Experimental results

formula & method & volume of the unit cell [Å³] \\
\hline
Ce5Ir4 (Pnma, Z = 4, diffraction) & experiment & 837.9 \\
C6HN4F3 (P212121, Z = 4, 110 K, diffraction) & experiment & 731.6 \\
CaMn2P2 (P-3m1, 5 atoms per cell, X-ray diffraction) & experiment & 99.5 \\
K3B6ClO10 (R3m, hexagonal axes, Z = 3, 293 K, diffraction) & experiment & 774.8 \\
GdFe2 (Fd-3m, 24 atoms per cell, degassed in ultrahigh vacuum at about 950 C) & experiment & 398.7 \\
Fe3O4 (Fd-3m, Z = 8, 8 K, diffraction) & experiment & 589.7 \\
LiCd (B32, Fd-3m, Z = 8) & experiment & 302.8 \\
YClO (P4/nmm, 6 atoms per cell, diffraction) & experiment & 100.5 \\
PrP (B1, Fm-3m, 8 atoms per cell) & experiment & 205.7 \\
Co3TeO6 (C2/c, 120 atoms per cell, 292 K, diffraction) & experiment & 1354 \\
CuAl11O17 (beta alumina, P63/mmc, 58 atoms per cell, ideal formula; beta alumina normally has excess cation) & experiment & 612.7 \\
BaMnO3 (P63cm, Z = 6, diffraction) & experiment & 403.7 \\
ThMn2Ge2 (ThCu2Si2 type, I4/mmm, Z = 2, 600 K) & experiment & 183.7 \\
Zr2Be17 (Th2Zn17 type, R-3m, hexagonal axes, 57 atoms per cell) & experiment & 542.6 \\
Bi2Te2Se (R-3m, hexagonal axes, Z = 3, X-ray diffraction) & experiment & 471.6 \\
NaNb3O8 (Ibam, Z = 4, diffraction) & experiment & 531.8 \\